## chalcopyrite-type zinc silicon diphosphide
GW (G₀W₀@r²SCAN) results
calculated widest band gap in the vicinity of the Fermi level: 1.978 eV
calculated occupied-unoccupied gap: 1.978 eV
observed: band gap 2.07 eV (chalcopyrite, pseudodirect)

## hafnium orthosilicate (I4₁/amd), Cu replacing Hf (Cu_Hf), 1 out of 8
r²SCAN results
calculated widest band gap in the vicinity of the Fermi level: 4.746 eV
calculated occupied-unoccupied gap: 0.000 eV
observed: undoped HfSiO4 (amorphous): band gap 6.0 eV

## HfTi2SiO8 (Imm2), neutral Si-on-Ti antisite (site 1 of 2), 48-atom cell
HSE06 results
calculated widest band gap in the vicinity of the Fermi level: 3.306 eV
calculated occupied-unoccupied gap: 3.306 eV

## AgBGeO₄ (I4̄), Si replacing B (Si_B), 1 out of 4
mBEEF results
calculated widest band gap in the vicinity of the Fermi level: 2.122 eV
calculated occupied-unoccupied gap: 0.000 eV

## rock-salt YN (Fm-3m)
HSE06 results
calculated widest band gap in the vicinity of the Fermi level: 1.080 eV
calculated occupied-unoccupied gap: 1.080 eV
observed: band gap 1.5 eV

## Ti2Pt2InBi (Fdd2)
HSE06 results
calculated widest band gap in the vicinity of the Fermi level: 1.195 eV
calculated occupied-unoccupied gap: 1.195 eV

## ordered Sn₀.₂Ge₀.₂Si₀.₆ (R3̄m)
HSE06 results
calculated widest band gap in the vicinity of the Fermi level: 0.534 eV
calculated occupied-unoccupied gap: 0.534 eV

## In3Ga3Al2N8 (C222), B substituting for Al, 1 in 4
PBEsol results
calculated widest band gap in the vicinity of the Fermi level: 0.982 eV
calculated occupied-unoccupied gap: 0.982 eV

## AgCaH₆Rh (F4̄3m)
r²SCAN0 results
calculated widest band gap in the vicinity of the Fermi level: 4.349 eV
calculated occupied-unoccupied gap: 4.349 eV

## Ruddlesden-Popper distrontium titanate (I4/mmm), W replacing Ti (W_Ti), 1 out of 9
HSE06 results
calculated widest band gap in the vicinity of the Fermi level: 3.088 eV
calculated occupied-unoccupied gap: 0.599 eV
observed: undoped Sr2TiO4 (I4/mmm): band gap 3.52 eV (powder, 295 K, diffuse reflectance)

## Be₂S₃Se₂Zn₃ (R3m), neutral S vacancy defect (Vac_S) (next to 1 Be and 3 Zn), 40-atom host supercell
HSE06 results
calculated widest band gap in the vicinity of the Fermi level: 2.001 eV
calculated occupied-unoccupied gap: 2.001 eV

## MgCu2SiSe4 (Pmn21), Au substituting for Cu, 1 in 8
HSE06 results
calculated widest band gap in the vicinity of the Fermi level: 2.130 eV
calculated occupied-unoccupied gap: 2.130 eV